Computed values

tetragonal LiCoF4 (I4_1md) by r2SCAN+U → maximum altermagnetic spin splitting 0.27 eV, average altermagnetic (AM) splitting of opposite-spin bands 0.061 eV, E(lowest non-altermagnetic order) − E(lowest altermagnetic order) 13.0 meV per magnetic atom
monoclinic NaCdAuO2 (C2/m) by r2SCAN+rVV10 → heat of formation -1.08 eV per atom
tetragonal Na2HgI4 (P-42m) by PET-OMat-S+D3(BJ) (machine-learned potential) (remark: doubtful: it relaxed to a cell whose proportions differ from the given one's by over 8%; without LO-TO splitting) → highest optical phonon frequency at Γ 174 cm^-1
monoclinic RbAlSi2O6 (Cc) by PBE0 → electronic band gap at the PBE0 level 7.33 eV
orthorhombic potassium cadmium trichloride (Pnma) by r2SCAN+rVV10 → D_calc 3.42 g/cm3, formation energy with respect to competing phases -29 meV/atom, cohesive energy 3.06 eV per atom; vs expt.: density = 3.33 g/cm³ (E24)
tetragonal LiMg2Pd2Sb2 (P-4m2) by r2SCAN meta-GGA → D_calc 6.49 g/cm3, formation energy with respect to competing phases 14 meV/atom, cohesive energy 3.29 eV per atom, N(EF) 0.23 per eV per atom
trigonal AgRhP2S6 (P-31c) by r2SCAN+rVV10 → D_calc 3.86 g/cm3, formation energy with respect to competing phases 37 meV/atom, cohesive energy 3.81 eV per atom
cubic molybdenum dihydride (Fm-3m) by r2SCAN meta-GGA → λe-ph 0.956, 300 K electron mean free path 2.835 nm
orthorhombic Cs2Hg3Se4 (Ibam) by an optimally tuned hybrid (PBE-based, with a spin-orbit correction) → calculated optimally tuned hybrid-functional separation between the lowest direct gap and the fundamental gap 0.00 eV
trigonal Eu3Be4Si2As2 (P-3m1) by r2SCAN+rVV10 → D_calc 5.59 g/cm3, formation energy with respect to competing phases 81 meV/atom, cohesive energy 4.11 eV per atom, N(EF) 0.51 per eV per atom
PbGeSe2Te, 2D slab, parallel bilayer, Se-on-Te stacking by DFT-LDA → electronic density of states near the Fermi level (within about 0.2 eV) 0.714 states/eV per atom
Li2BaPb (Pmmn) by HSE06 with spin-orbit coupling → bandgap calculated using HSE06 with SOC 0.00 eV, signed inversion gap at the HSE06 level (positive if normal, negative if inverted) 0.32 eV, topologically nontrivial band gap calculated with HSE06 0.00 eV
tetragonal MgCuAs (P4/nmm) by r2SCAN, harmonic → mean force constant of Cu (r2SCAN) 51 N/m
orthorhombic B3P2N (Imm2) by PBE+D3(BJ) → electron effective mass m* 0.39 mₑ
tetragonal YC2 (I4/mmm), -3% uniaxial strain along [001], other dimensions held by DFT (PBEsol) (remark: without LO-TO splitting) → highest optical phonon frequency at Γ 1712 cm^-1
trigonal Ba3ZnCd2 (P-3m1) by PET-OMAD-S (machine-learned potential) → polycrystalline shear modulus in the Voigt-Reuss-Hill approximation 13.51 GPa, VRH-averaged elastic modulus E 33.90 GPa, ω_max(Γ) of the simulation cell 94.27 cm^-1, energy of mixing ΔE_mix (reference states: BaCd and BaZn, both in space group Pm-3m) 5.053 meV/atom, isotropic Poisson ratio (VRH) 0.255, polycrystalline longitudinal sound velocity 2.704 km/s
RbSO2F (P21/m) by r2SCAN meta-GGA → magnetic moment per atom 0.00 μ_B/atom
trigonal SrCa8P (P-3m1) by DFT (PBEsol) → atomic volume 40.1 A^3/atom
cubic RbTe2O6 (Fd-3m), at the lattice parameters of CsTe2O6 by DFT (PBE) → frequency of the lowest Γ-point optical mode (negative values denote imaginary frequencies) 35.00 cm^-1
CaMgPd (P4/nmm) by DFT (PBEsol) → D_calc 4.25 g/cm3, N(EF) 0.43 per eV per atom
ordered W0.5Mo0.5S2, 2D slab by HSE06@PBE → calculated band gap 2.27 eV
tetragonal CaGaN (P4/nmm) by r2SCAN+rVV10 → solar absorptance αs (flat surface) 53 %, localized surface plasmon resonance quality factor −ε1/ε2 at 1550 nm 0.97, R(1550 nm) 56 %, luminous transmittance in daylight (10 nm film) 60 %, polarization-dependent reflectance difference (1550 nm) 63 points, intermediate-to-maximum principal plasma frequency ratio 1
monoclinic bismuth diselenide (C2/m) by a Pourbaix diagram (r2SCAN+rVV10, with tabulated energies of ions and oxides) → maximum percentage of non-O, non-H atoms lost to dissolution or gas evolution at pH 7 from −0.7 to 0.7 V 67 %, volume ratio of oxygen-containing solid products to the parent phase at its least stable potential between −0.7 and 0.7 V at pH 7 0.0, max. ΔG_pbx (pH 7, −0.7 to 0.7 V) 0.98 eV per atom
trigonal neodymium oxytelluride (P-3m1) by DFT (PBE) → D_calc 6.91 g/cm3, formation energy with respect to competing phases 75 meV/atom